Computed values

When Ru2LaGeN (space group Cmcm) is calculated with r²SCAN, the phonon-limited resistivity at 300 K is 37 μΩ cm.
We ran r²SCAN+rVV10 shifted to the HSE06 gap on Ba4RhAsI2 (space group P2/m) and found that its computed onset above band gap is 0.34 eV, its onset of direct absorption at 10 per μm is 1.87 eV, its direct absorption at 589 nm is 19 per μm and its efficiency of an ideal solar cell 0.5 μm thick by direct absorption is 22.7 %.
We ran r²SCAN shifted to the HSE06 gap on Pb3Ra2O8 (space group C2/m) and found that its computed onset above band gap is 0.55 eV, its onset of direct absorption at 10 per μm is 3.40 eV, its direct absorption at 589 nm is 0.00 per μm and its efficiency of an ideal solar cell 0.5 μm thick by direct absorption is 6.4 %.
When Zn6Ca5 (space group Cmmm) is calculated with r²SCAN, the formation energy is -0.3 eV/atom.
We ran r²SCAN on Fe14MnTi6Si7 (space group R3) (remark: the magnetic order is undecided) and found that its net magnetic moment is 0.1 μB/atom.
We ran HSE06, on the structure from r²SCAN+rVV10 on Cd2TeSe (space group P-4m2) and found that its electronic permittivity in HSE06 is 6.63.
We ran r²SCAN on In5RhDy (space group P4/mmm) and found that its permittivity at 633 nm (ε1) is -0.90 and its permittivity at 633 nm (ε2) is 25.
When Ga2InSb3 (space group Cc) is calculated with HSE06 + SOC, the undoped conductivity over relaxation time (best conducting, 300 K) is 0.00032 ×10¹⁸ per Ω m s, the undoped conductivity over relaxation time (best conducting, 600 K) is 0.043 ×10¹⁸ per Ω m s, the undoped conductivity over relaxation time (best conducting, 900 K) is 0.27 ×10¹⁸ per Ω m s, the undoped conductivity over relaxation time (second, 300 K) is 0.00032 ×10¹⁸ per Ω m s, the undoped conductivity over relaxation time (second, 600 K) is 0.043 ×10¹⁸ per Ω m s and the undoped conductivity over relaxation time (second, 900 K) is 0.27 ×10¹⁸ per Ω m s.
When free carriers (electrons) in β-Cu4BaS3 is calculated with HSE06 + SOC, the Seebeck coefficient at 900 K (doping 1e+18 per cm³) is -479 μV/K, the Seebeck coefficient at 900 K (doping 1e+19 per cm³) is -317 μV/K and the Seebeck coefficient at 900 K (doping 1e+20 per cm³) is -143 μV/K.
When BiZrHfP (space group P6_3mc) is calculated with r²SCAN, the states at the Fermi level is 0.24 per eV per atom.
We ran r²SCAN on MgAl4S7 (space group F-43m) and found that its computed least direct gap is 1.83 eV.
We ran r²SCAN on Ir2ZrHfSb2 (space group Pm) and found that its formation energy is -1.1 eV/atom.
When SnHg3S4 (space group P-43m) (+1% biaxial strain in the (001) plane) is calculated with r²SCAN+SOC, the energy relative to the unstrained cell is 0.517 meV/atom and the mean in-plane stress, positive in tension is 0.300 GPa.
We ran r²SCAN+rVV10 on RbAuPSeS2 (space group C2/m) and found that its nearest neighbours (P–S) is 2.07 Å, its nearest neighbours (P–Se) is 2.14 Å, its nearest neighbours (Au–S) is 2.30 Å and its nearest neighbours (Rb–S) is 3.46 Å.
We ran HSE06 on C10H18O6Zn (space group P2_1/c) and found that its computed band gap is 4.2 eV.
We ran r²SCAN + SOC on BeZn3Te4 (space group P-43m) and found that its valence split off energy is 0.87 eV, its valence spin splitting is 0.00 meV and its conduction spin splitting is 1 meV.
When AlAgCuMg (space group F-43m) is calculated with r²SCAN, the interband ε2 (3 eV) is 11 and the interband ε2 (5 eV) is 3.5.
We ran r²SCAN on a random substitutional alloy of Mg0.75Cu0.25O (space group Fm-3m) and found that its mean sizes of spin moments in atomic spheres (Cu) is 0.66 μB.
When NbSbSe4 (space group C2/m) is calculated with r²SCAN+rVV10, the elastic constant (C11) is 43.0 GPa, the elastic constant (C12) is 10.2 GPa, the elastic constant (C13) is 29.7 GPa, the elastic constant (C22) is 99.5 GPa, the elastic constant (C23) is 25.9 GPa and the elastic constant (C33) is 87.6 GPa.
We ran r²SCAN on Ag6Cl5F (space group C2/m) and found that its field gradient Vzz (F) is -0.21 ×10²¹ V/m² and its field gradient's asymmetry (F) is 0.23.
When Bi4Rh2Ca3 (space group C2/m) is calculated with r²SCAN+rVV10, the computed band gap is 0.0 eV.
When CuCaN (space group P4_2/mmc) is calculated with PET-MAD-S 1.6 (machine-learned potential), the lowest optical phonon at the zone centre (negative if imaginary) is 91.07 cm⁻¹.
When NaH4F5 (space group I4_1/a) is calculated with r²SCAN shifted to the HSE06 gap, the refractive index at long wavelengths is 1.29, the electronic permittivity is 1.67, the refractive index at 589 nm is 1.30, the birefringence at long wavelengths is 0.014, the birefringence at 589 nm is 0.014 and the Abbe number is 130.
When Zn3Ni2Zr (space group P6/mmm) is calculated with SCAN (remark: doubtful: the average over energy may be far from the value at the Fermi level itself, and can even change the other way), the density of states within about 0.2 eV of the Fermi level is 0.652 states/eV per atom.
When Rh2MgGe (space group Fm-3m) is calculated with r²SCAN, the reflectance (450 nm) is 43 %, the reflectance (550 nm) is 46 %, the reflectance (633 nm) is 45 % and the reflectance (650 nm) is 45 %.
We ran r²SCAN on LaMg2InSn (space group I4mm) and found that its mean Bader charge (La) is 1.41 e, its mean Bader charge (Mg) is 1.43 e, its mean Bader charge (In) is -2.10 e and its mean Bader charge (Sn) is -2.16 e.
When C3H14FInN2O6P2 (space group P-1) is calculated with r²SCAN+rVV10, the distance to the next valence band is 0.00 eV.
When AgCu3 (space group P-6m2) is calculated with HISS, the computed band gap is 0.0 eV.
In the lab, Ba3MgNb2O9 (P-3m1) shows a highest zone-centre phonon of 789 cm⁻¹ (Raman spectroscopy). We ran r²SCAN on Ba3MgNb2O9 (space group P-3m1) (remark: without LO-TO splitting) and found that its highest zone-center phonon frequency is 786 cm-1.
We ran r²SCAN+U on Fe4NiZnO8 (space group R3m) (T/K = 600) and found that its median free path (heat carriers) is 71 nm, its median speed (heat carriers) is 3.8 km/s and its median lifetime (heat carriers) is 17 ps.
We ran r²SCAN on Zr2Mn3Al (space group R-3m) and found that its largest atomic moment is 3.43 μB, its magnetisation is 0.00 T, its size of the spin polarisation at Fermi level is 0.00 % and its lead of parallel spins over the best other order is -79 meV per magnetic atom.
When a fluorine interstitial defect in amorphous Si3N4 (averaged over sites) is calculated with HSE06 (remark: this method failed its lab check in oxides; a learned potential made the glass; the carrier often lies away from the defect), the transition level above valence band (0/-1) is 0.60 eV and the transition level below conduction band (0/-1) is 3.61 eV.